First-principles data

Compound & Symmetry & Case & lab value & Functional & Remark & Result \\
\hline
C18H12Cl4 & P21/c & - & - & r2SCAN+SOC & - & Eg (r2SCAN+SOC) 1.77 eV \\
AcHg2In & Fm-3m & - & - & Meep, on r2SCAN+rVV10 & - & ER of the wire-grid polarizer (WGP) at 365 nm 27.7 dB; wire-grid transmittance T at λ = 365 nm 71 % \\
amorphous Al-O-N (42.9 at.% O and 14.3 at.% N, balance Al) & - & Va_{Al}, Δμ_Al = 0 (fcc Al), εF = ε_VBM, site-averaged & - & r²SCAN & the same calculation in HSE06 failed its lab check in oxides; a learned potential made the glass & defect formation energy (q = -1) 8.62 eV; defect formation energy (q = -2) 9.90 eV; defect formation energy (q = -3) 11.71 eV \\
Sb2Te3 & C2/m & - & - & HSE06+SOC & - & intrinsic conductivity per relaxation time σ/τ at room temperature along the least conductive axis 0.00052 ×10¹⁸ per Ω m s; intrinsic conductivity per relaxation time σ/τ at 600 K along the least conductive axis 0.082 ×10¹⁸ per Ω m s; intrinsic conductivity per relaxation time σ/τ at 900 K along the least conductive axis 0.60 ×10¹⁸ per Ω m s \\
LuOs2Al2B & P4/mmm & - & - & AM05+U+SOC & - & mean density of states in a window of roughly ±0.2 eV centred on EF 0.385 states/eV per atom \\
ordered In1.75Ga0.25O3 & C2/c & mobile holes (h⁺) & - & HSE06+SOC & The holes are so heavy that they may hop rather than move in bands, which the calculation assumes & peak τ-scaled power factor σS²/τ at room temperature 14 ×10¹⁰ W/(m K² s); peak τ-scaled power factor σS²/τ at 600 K 17 ×10¹⁰ W/(m K² s); peak τ-scaled power factor σS²/τ at 900 K 17 ×10¹⁰ W/(m K² s) \\
Mn4Al3In & I4/mmm & - & - & r²SCAN & - & mass density 5.890 g/cm3; average distance from each atom to its closest neighbor 2.736 Å; lattice parameter a 5.533 Å; c 7.652 Å; average distance from Al to its 12 nearest neighbors 2.746 Å; average distance from In to its 12 nearest neighbors 2.746 Å \\
C16H15NOS & P1 & - & volume = 9.47 Å³/atom (90 K, diffraction) & r2SCAN+rVV10 & - & average volume per atom 9.1 Å^3/atom \\
Mn(SeO3)2 & P21/c & - & - & r2SCAN+U & - & bulk modulus B 41 GPa \\
CsFePdF6 & P312 & - & - & r2SCAN+U & - & EFG tensor eigenvalue Vzz for Cs -9.63 ×10²¹ V/m²; Cs-site field-gradient asymmetry parameter 0.00; magnitude of the Cs quadrupole coupling constant 0.799 MHz; max. NQR freq. (Cs) 0.171 MHz; EFG tensor eigenvalue Vzz for Fe 1.10 ×10²¹ V/m²; Fe-site field-gradient asymmetry parameter 0.00 \\
Hg2CdS3 & Cmc21 & (110) surface, ending in HgCdS2 over Hg2S2, from the bulk band edges & - & HSE06 & - & surface electron affinity 5.08 eV \\
BaSe3(001) on Lu2O3(100) & - & - & - & r2SCAN+rVV10 & - & separation work 0.978 J/m^2; shortest interatomic distance across the interface 1.82 Å; interface dipole 0.654 eV \\
Hf5C4O & C2/m & - & - & r²SCAN & - & average volume per atom 12.4 Å^3/atom \\
Sr3V2O8 & R-3m & - & a = 5.62, c = 20.113 Å (powder, 295 K, X-ray diffraction) & r²SCAN & - & lattice parameter a 5.609 Å; c 20.12 Å \\
BaPdS2(110) grown on cubic HfO2(111) & - & - & - & r2SCAN+rVV10 with HSE06 band edges & - & ΔEv (BaPdS2 relative to HfO2) 2.63 eV; ΔEc (BaPdS2 relative to HfO2) -1.60 eV \\
CaFeO3 & Pnma & - & - & r²SCAN & - & mass density 4.53 g/cm3; energy relative to the most stable decomposition products -27 meV per atom; E_coh 5.33 eV atom⁻¹; density of states at the Fermi energy 0.06 per eV per atom \\